We ran DFT (r2SCAN) on NaIrO3 (space group Cmcm) and found that its least plasma energy over polarisations is 0.37 eV, its share of sunlight that a flat surface absorbs is 63 % and its transmittance of daylight through a film 200 nm thick is 8 %.
When Eu4H3Cl5 (space group P-42m, no. 111) is calculated with DFT (PBE), the formation energy is -1.70 eV/atom.
We ran r2SCAN+rVV10 on NaCdAs (space group P6_3/mmc, no. 194) and found that its formation energy is -0.42 eV/atom.
We ran diffusion Monte Carlo on cohesion (with LDA's fixed nodes, against r2SCAN+rVV10) on cubic BP and found that its correction by diffusion Monte Carlo to the cohesive energy is -0.23 eV per atom.
When L10 AuCu (+0.5% biaxial strain parallel to (001)) is calculated with EAM (force field), the lowest optical phonon at the zone centre (negative if imaginary) is 141.6 cm⁻¹.
We ran hybrid DFT (HSE06) on La2AuO2F3 (space group P-3m1, no. 164) and found that its formation energy is -3.20 eV/atom.
When Zr4CN3 (space group R-3m, no. 166) is calculated with isotropic Eliashberg theory in PBEsol, the superconducting temperature by isotropic Eliashberg theory is 4.8 K.
When Cs2NaFe3O6 (space group C2, no. 5) (transition: Néel) is calculated with r2SCAN fit to orders, the Curie-Weiss temperature by the fit to orders is -1994 K.
When NaReO4 (space group I4_1/a, no. 88) is calculated with DFT (r2SCAN), the bulk modulus is 33 GPa.
When CaPd2Al2 (space group P4/nmm, no. 129) is calculated with DFT (PBEsol), the formation energy is -0.77 eV/atom.
We ran DFT (r2SCAN) on ordered Ta0.25Nb0.75 (space group P4/mmm, no. 123) and found that its density of states within about 0.2 eV of the Fermi level is 1.434 states/eV per atom, its mean Fermi velocity is 5.006 10⁵ m/s, its Drude plasma energy (mean over directions) is 8.503 eV, its Drude plasma energy (in the basal plane) is 8.418 eV, its Drude plasma energy (along c) is 8.671 eV and its resistivity times mean free path, ρλ (mean over directions) is 4.399 10⁻¹⁶ Ω m².
We ran revPBE on ordered PbS0.5Se0.5 (space group P3m1, no. 156) and found that its elastic constant C13 is 14.83 GPa, its elastic constant C33 is 41.41 GPa, its elastic constant C44 is 22.06 GPa, its Poisson's ratio (Hill average) is 0.231, its longitudinal speed of sound in a polycrystal is 2.735 km/s and its transverse speed of sound in a polycrystal is 1.617 km/s.
When AlBN2 (space group R3m) (-2% biaxial strain in the (11-20) plane) is calculated with GW (G0W0@PBE), the calculated smallest direct gap is 5.499 eV.
We ran r2SCAN+D4 on Hg2AlCl4 (space group P-1, no. 2) and found that its density is 4.87 g/cm³ and its energy above competing phases is 1 meV/atom.
When Cs2NiH6 (space group P-3m1, no. 164) is calculated with r2SCAN+rVV10, the volume is 16.3 Å³/atom.
When Pb3P4O13 (space group P-1) is calculated with DFT (r2SCAN), the formation energy is -2.16 eV/atom.
When K2Au2SnS4 (space group C222, no. 21) is calculated with DFT (r2SCAN), the formation energy is -0.75 eV/atom.
We ran hybrid DFT (HSE06) on HgWO4 (space group I4_1/a, no. 88) and found that its calculated band gap is 3.47 eV.
We ran DFT (r2SCAN) on CaF2 (space group Fm-3m) (+0.5% uniaxial strain along [001]) and found that its energy relative to the unstrained cell is -0.062 meV/atom and its uniaxial stress, positive in tension is 0.758 GPa.
We ran hybrid DFT (HSE06) on KNaIn2Te4 (space group I-4, no. 82) and found that its volume is 40.3 Å³/atom.
When CuFe2Sn2O6(OH)4 (space group P2_1/c, no. 14) is calculated with PBE0, the magnetic moment is 0.00 μB/atom.
When Cs6PtTe2 (space group P-62m, no. 189) is calculated with hybrid DFT (HSE06), the calculated band gap is 2.28 eV.
When LiWO3(OH)·H2O (space group P2_1, no. 4) is calculated with r2SCAN+rVV10, the volume is 9.4 Å³/atom.
When Ca2MgN2 (space group I4/mmm, no. 139) is calculated with r2SCAN+rVV10, the magnetic moment is 0.00 μB/atom.
We ran DFT (r2SCAN) on K3CrMn2P3 (space group Cmme, no. 67) and found that its volume is 22.8 Å³/atom.
Experiment gives HoNbO4 (C2/c) a bulk modulus of 185 GPa (fergusonite, monoclinic, 300 K, high-pressure powder XRD). When HoNbO4 (space group C2/c, no. 15) is calculated with a learned potential, Reuss's bound at 300 K, on a structure that the potential relaxed and DFT didn't, the Reuss bulk modulus at 300 K by a learned potential is 154.5 GPa.
When the (001) surface of RbCu2Si (space group Cmmm) is calculated with r2SCAN+rVV10, the surface energy is 0.46 J/m2.
When MgIr (space group Pm-3m, no. 221) is calculated with DFT (r2SCAN), the volume is 14.8 Å³/atom.
Experiment gives BaS (Fm-3m) a band gap of 3.8 eV (rock salt). When rock-salt BaS (space group Fm-3m) is calculated with DD-r2SCANH with spin-orbit coupling, the calculated band gap is 3.83 eV.
When TlOCl (space group R-3m) is calculated with optB86b-vdW, the calculated band gap is 0.71 eV.
When GdCo2NiB2 (space group Cmmm) is calculated with DFT (r2SCAN) (remark: the magnetic order is undecided), the largest atomic moment is 7.05 μB, the magnetisation is 1.26 T and the size of the spin polarisation at Fermi level is 19 %.
We ran PET-OMat-S (machine-learned potential) on TiWCo6 (space group P-6m2) and found that its elastic constant C44 is 99.20 GPa, its Poisson's ratio (Hill average) is 0.277, its longitudinal speed of sound in a polycrystal is 5.931 km/s, its transverse speed of sound in a polycrystal is 3.296 km/s and its elastic Debye temperature is 484.3 K.